MoRuSi (F-43m, no. 216) by PBEsol => calculated bandgap energy 0.00 eV
TaTe2 (R3m) by r2SCAN+rVV10 => calculated bandgap energy 0.07 eV [lab value: TaTe2 (C2/m): band gap = 0 eV (metallic, no gap)]
LaNbN2Br2 (Pmm2, no. 25) by PBE+D3(BJ) => calculated bandgap energy 0.74 eV
SnGe3SSe3 (R3m, no. 160), 2D sheet, 2 ML by r2SCAN+rVV10 => calculated bandgap energy 0.00 eV
NbZn2Ge (I4/mmm, no. 139) by r2SCAN => calculated bandgap energy 0.00 eV
Cs3InP2 (C2/m, no. 12) by r2SCAN+rVV10 => calculated bandgap energy 0.94 eV
GdPtCu4 (F-43m, no. 216) by r2SCAN+rVV10 => calculated bandgap energy 0.00 eV
Th2N2Te (P-3m1, no. 164) by HSE06 => calculated bandgap energy 1.43 eV
MgIn2Se4 (R-3m, no. 166), 2D sheet, 1L by HSEsol => calculated bandgap energy 1.57 eV
(100) ZrWTe8 surface (P422, no. 89), t_film = 13.0 Å by revPBE => calculated bandgap energy 0.00 eV
Mg2ScNbO6 (R3, no. 146) by HSE06 => calculated bandgap energy 5.41 eV
Y2BeN2S (R-3m, no. 166) by GW (G0W0 from r2SCAN) => calculated bandgap energy 4.02 eV